First-principles data

* klockmannite CuSe [P63/mmc]: r²SCAN volume 20 Å³ per atom [lab value: volume 19.31 Å³/atom (diffraction)]
* Rh4WMg3 [P4/mmm]: r²SCAN mean Bader charge (Mg) 1.58 e, mean Bader charge (W) 0.84 e, mean Bader charge (Rh) -1.40 e
* HgErRbTe3 [Cmcm]: r²SCAN (remark: 4f moments left out) net moment 0.0 μB per atom
* AuPt4Fe5 [P4/mmm]: r²SCAN with spin–orbit coupling magnetic anisotropy constant 6.33 MJ/m³, magnetic anisotropy energy 1.1 meV per magnetic atom, magnetic anisotropy field 11 T, magnetic hardness parameter 1.96, bound on the energy product 412 kJ/m³, spin magnetisation 1.44 T
* Be2La2GeSi [Imm2]: r²SCAN volume 21 Å³ per atom
* NiIn2Te4 [P-3m1]: HSE calculated band gap 1.2 eV
* Ba3SbBO3 [P63/mmc]: HSEsol net moment 0.0 μB per atom
* SnPuCsSe3 [P21/m]: r²SCAN+rVV10 energy above hull 19 meV/atom, cohesive energy 4.04 eV/atom, density 5.73 g/cm³, formation energy with spin-orbit coupling -1.344 eV/atom
* 3R-molybdenum ditelluride [R3m], I_Te defect, lattice site 3a (0 0 0.42), growth environment most favourable for its incorporation: r²SCAN+rVV10 with HSE06 band edges (remark: further charges may be stable) formation energy with Fermi level in mid gap 1.54 eV
* FeK2GeTe4 [I-42m], V_K (q = 0) defect, 32 atoms per supercell, pure elements as reference: HSE (remark: doubtful: it includes the strain energy of another functional's geometry) defect formation energy 1.6 eV
* NiFe4Hf5 [P4/mmm]: r²SCAN resistivity times mean free path along worst axis 28.8 ×10⁻¹⁶ Ω m²
* WRh2Al [P4/mmm], +2% biaxial strain in the (100) plane: GGA-PBEsol density of states within about 0.2 eV of the Fermi level 0.358 states/eV per atom, mean Fermi velocity 5.515 10⁵ m/s, energy relative to the unstrained cell 16.94 meV/atom, mean in-plane stress, positive in tension 9.709 GPa
* hexagonal TiSe(10-10)/tetragonal Ba4Sb2O(001): r²SCAN+rVV10 shortest distance across 3.20 Å, interface dipole 0.944 eV
* ZrSc2Sr3As6 [C2/m]: r²SCAN+rVV10 interband ε2 (3 eV) 5.9, interband ε2 (5 eV) 9.6
* NbSnS2 [P63/mmc]: r²SCAN wavelength (dip in reflectance) 540 nm, reflectance (dip in reflectance) 37 %
* HfTaPd6 [P4/mmm]: GGA-PBEsol net moment 0.0 μB per atom
* β-Al1.25Ga0.75O3/β-AlGaO3 on β-Al0.5Ga1.5O3(−201): a dielectric-dependent hybrid with spin–orbit coupling (remark: this method failed a lab check: barrier for holes) hole barrier from the first layer into the second -0.089 eV
* TiZnY2O6 [R3]: r²SCAN quadrupole coupling size (Ti) 10.6 MHz, highest NQR line (Ti) 2.26 MHz
* CdGaSbSe [R3m], (11-20) surface, ending in CdGaSbSe over CdGaSbSe: r²SCAN+rVV10 outer atoms move out from slab middle (Sb) 0.33 Å, outer atoms move out from slab middle (Cd) -0.52 Å, outer atoms move out from slab middle (Ga) -0.51 Å, outer atoms move out from slab middle (Se) 0.12 Å
* Co2NaRbCl6 [C2/c]: r²SCAN+U+rVV10 nearest neighbours (Co–Cl) 2.25 Å, nearest neighbours (Na–Cl) 2.72 Å, nearest neighbours (Rb–Cl) 3.34 Å
* orthorhombic ZrPtGe(100)/SiO2(001) (P41212) contact: r²SCAN+rVV10 with HSE06 band edges (remark: this method failed a lab check: a barrier's change between two metals on one substrate) electron barrier 2.70 eV, hole barrier 4.86 eV
* HfRh4In3 [I4/mmm]: r²SCAN mean Bader basin volume (Hf) 12.6 Å³, mean Bader basin volume (Rh) 18.5 Å³, mean Bader basin volume (In) 15.3 Å³
* Ca2MgAs2 [Cmc21], holes: HSE06 with spin–orbit coupling Seebeck coefficient at 600 K (doping 1e+18 per cm³) 586 μV/K, Seebeck coefficient at 600 K (doping 1e+19 per cm³) 390 μV/K, Seebeck coefficient at 600 K (doping 1e+20 per cm³) 208 μV/K, Seebeck coefficient at 600 K (doping 1e+21 per cm³) 84 μV/K
* Cu2Ba2SeSF2 [P4mm]: r²SCAN refractive indices for light polarised (across c) 2.406, refractive indices for light polarised (along c) 2.042
* Au2Pt3 [P-3m1], +3% biaxial (11-20) strain at constant perpendicular cell length: r²SCAN (remark: without LO-TO splitting) top optical phonon 126 cm⁻¹
* Nb2Rh2In [I4/mmm]: HSE (remark: doubtful: it relaxed to a cell whose proportions differ from the given one's by over 8%) volume 17 Å³ per atom
* BiO2 (bismuth tetroxide) [Pnna]: r²SCAN energy of formation -1.1 eV per atom
* Sc8PTe3S3 [R-3m]: r²SCAN bulk modulus 75 GPa
* GaCr3C [Pm-3m], (110) surface plane, outermost layer half a layer of Cr, subsurface CrGaC: r²SCAN moment within spheres of topmost atoms (Cr) 3.11 μB
* TaSe3 (tantalum triselenide) [P21/m]: r²SCAN+rVV10 mean Bader basin volume (Ta) 13.0 Å³, mean Bader basin volume (Se) 24.6 Å³
* Al2Sr3Ge2 [Immm]: r²SCAN nearest neighbours (Al–Ge) 2.55 Å, nearest neighbours (Sr–Al) 3.33 Å
* Pd5Te7 [C2/m], (101) surface plane: r²SCAN surface energy 0.3 J/m²